Calculated properties

AlP$_{0.0625}$As$_{0.9375}$/Ga$_{0.8125}$Al$_{0.1875}$As heterojunction, (001) orientation, at the in-plane lattice constant of GaAs by HSE06+SOC => electron barrier from the first layer into the second 0.056 eV, hole barrier from the first layer into the second -0.508 eV, theoretical first layer's gap 1.987 eV, theoretical second layer's gap 1.534 eV
TiVO$_{4}$ [Pm] by r²SCAN+U => hole mass (along b) 1.8 m_e, hole mass (at 5° from c) 8.2 m_e, hole mass (at 5° from the normal to the bc plane) 40 m_e
silver aluminate (AgAlO$_{2}$) [P6$_{3}$/mmc], -1.5% biaxial strain in the (11-20) plane by WC => theoretical band gap 1.6 eV; vs lab value: unstrained AgAlO2 (Pna21): band gap 2.83 eV
Ba$_{2}$InSbP [P2$_{1}$/m] by r²SCAN+rVV10 (remark: has imaginary modes; without LO-TO splitting) => highest zone-center phonon frequency 328 cm-1
Ga$_{2}$TeSe [P$\bar{6}$m2], neutral gallium vacancy defect (next to 1 Ga and 3 Se), 32-atom cell by r²SCAN+D4 (remark: doubtful: the moment doesn't fit the electron count, so bands are partly filled on this k-mesh) => net spin moment of the cell 0.556 μB, largest spin moment on one atom 0.036 μB
Nb5Ni [Cmmm], +2% uniaxial strain along [001], other dimensions held by DFT (PBEsol) => density of states within about 0.2 eV of the Fermi level 1.019 states/eV per atom, energy relative to the unstrained cell 4.732 meV/atom, uniaxial stress, positive in tension 5.280 GPa
In3Te2Se [I4/mmm] by r²SCAN+rVV10 => highest phonon frequency 136 cm-1, mean phonon frequency 85 cm-1, Debye temperature of the mean phonon frequency 164 K, widest phonon gap 0 cm-1, zero point energy 15.9 meV/atom, isochoric specific heat at 298 K 0.217 J/(g K)
AlBiS [Pnma] by DFT (r2SCAN) (remark: doubtful: the result may have an error that comes from the set-up or the analysis) => reflectance at 589 nm 28.37 %
Ag$_{2}$MgSiO$_{4}$ [I$\bar{4}$] by hybrid DFT (HSE06) => complexity factor of the electrons in HSE06 1, electron mass in HSE06, in the lightest direction 0.39 mₑ, electron mass in HSE06, in the heaviest direction 0.44 mₑ, assured complexity factor of the electrons in HSE06 1, assured density-of-states mass of the electrons in HSE06 0.40 mₑ, least vertical distance from the electrons' band to the next, near its edge, in HSE06, up to 5 eV 4.47 eV
Ti2TaZn2 [I4/mmm] by DFT (r2SCAN) => sizes of spin moments (with spin-orbit coupling, Ti) 0.58 μB
GeSiSe$_{4}$ [I$\bar{4}$] by r²SCAN+rVV10 => density 4.38 g/cm³, energy above competing phases -2 meV/atom, cohesive energy 3.69 eV/atom
MgAgSe$_{2}$O$_{6}$ [C2/m], -1.2% uniaxial strain along [100] by SevenNet-l3i5 (machine-learned potential) => lowest optical phonon at the zone centre (negative if imaginary) 78.95 cm⁻¹
WMoS$_{4}$ [Amm2], antisite sulfur on the tungsten sublattice, in the growth that favours it most by r²SCAN+rVV10 with HSE06 band edges => formation energy with Fermi level in mid gap 3.37 eV
La$_{5}$Y$_{3}$Se$_{8}$ [R$\bar{3}$m] by r²SCAN+rVV10 => permittivity at 633 nm (ε1) -2.6, permittivity at 633 nm (ε2) 2.9
LaCuF6 [R-3] by DFT (r2SCAN) => gap slope with pressure -15.6 meV/GPa, theoretical gap slope with log volume 0.32 eV, theoretical least direct gap slope with log volume 0.33 eV, log moment slope with log volume -0.03, hydrostatic bulk modulus 20.7 GPa
CsCrVI$_{6}$ [P312] by r²SCAN+U+rVV10 shifted to the HSE06 gap => refractive index at long wavelengths 2.08, electronic permittivity 4.31, refractive index at 589 nm 1.96, birefringence at long wavelengths 0.113, birefringence at 589 nm 0.184, onset of direct absorption at 1 per μm 1.66 eV
Ir$_{2}$Zn$_{2}$B [Cmcm], (021) surface by DFT (r2SCAN) => surface energy 1.6 J/m2
Rb$_{2}$Hg$_{2}$PdCl$_{8}$ [C2/m] by r²SCAN+rVV10 shifted to the HSE06 gap => refractive index at 589 nm (at 17° from c) 1.81, refractive index at 589 nm (along b) 1.86, refractive index at 589 nm (at 36° from a) 2.04
copper titanate (CuTiO$_{3}$) [P$\bar{1}$], at 300 K by DFT (r2SCAN) => cubic forces at classical thermal displacements percent of harmonic 16, four phonon percent of heat carrying phonons scattering 10, tunnelling percent of conductivity 6
hafnium diarsenide (HfAs$_{2}$) [I4/mcm] by DFT (r2SCAN) => states at the Fermi level 0.14 per eV per atom
Sr$_{2}$AgCuO$_{4}$ [P4/mmm], mobile electrons by HSE06+SOC => Seebeck coefficient at 600 K (doping 1e+18 per cm³) 29 μV/K, Seebeck coefficient at 600 K (doping 1e+19 per cm³) 29 μV/K, Seebeck coefficient at 600 K (doping 1e+20 per cm³) 29 μV/K, Seebeck coefficient at 600 K (doping 1e+21 per cm³) 14 μV/K
Ba$_{8}$Bi$_{5}$S [I$\bar{4}$] by r²SCAN+rVV10 => resistivity times mean free path along worst axis 64.2 ×10⁻¹⁶ Ω m²
LaIrRh [Imma] by DFT (r2SCAN) => theoretical band gap 0.0 eV
Sr$_{2}$CoAsN [P4/mmm] by DFT (r2SCAN) => reflectance (450 nm) 39 %, reflectance (550 nm) 33 %, reflectance (633 nm) 30 %, reflectance (650 nm) 29 %
HfGe [Fm-3m] by DFT (PBEsol) => density of states within about 0.4 eV of the Fermi level 0.264 states/eV per atom
Ni$_{5}$InP [P4/mmm] by hybrid DFT (HSE06) => density of states within about 0.4 eV of the Fermi level 0.170 states/eV per atom
K$_{3}$La$_{2}$CeS$_{6}$ [C2/m] by r²SCAN+rVV10 => electrons per atom (filled shells, Ce 4f) 1.2, band centre from the valence band top (filled shells, Ce 4f) -0.26 eV, electrons per atom (filled shells, S 3p) 4.8, band centre from the valence band top (filled shells, S 3p) -2.97 eV
amorphous Hf48Al28Si24 oxide by r²SCAN+rVV10 (remark: a learned potential made the glass) => Cahill-Pohl minimum thermal conductivity at 300 K 1.0 W/(m K), Cahill-Pohl minimum thermal conductivity at high temperature 1.2 W/(m K), longitudinal speed of sound 5.31 km/s, transverse speed of sound 2.87 km/s
Cu$_{3}$NiO$_{6}$ [R$\bar{3}$] by r²SCAN+U => density 6.15 g/cm³, energy above competing phases 62 meV/atom, states at Fermi level 0.17 per eV per atom
Nb$_{12}$MoAl$_{3}$ [Pmmm] by DFT (r2SCAN) => electrons per atom (filled shells, Nb 4d) 4.3, band centre from the Fermi level (filled shells, Nb 4d) -1.85 eV, electrons per atom (filled shells, Mo 4d) 5.2, band centre from the Fermi level (filled shells, Mo 4d) -1.96 eV, electrons per atom (filled shells, Al 3p) 2.2, band centre from the Fermi level (filled shells, Al 3p) -2.44 eV
RbKVCl6 [C2] by r²SCAN+U+rVV10 => Curie Weiss temperature 0.70 K
ZrNbMn$_{4}$ [C2/m] by DFT (r2SCAN) => bulk modulus 93 GPa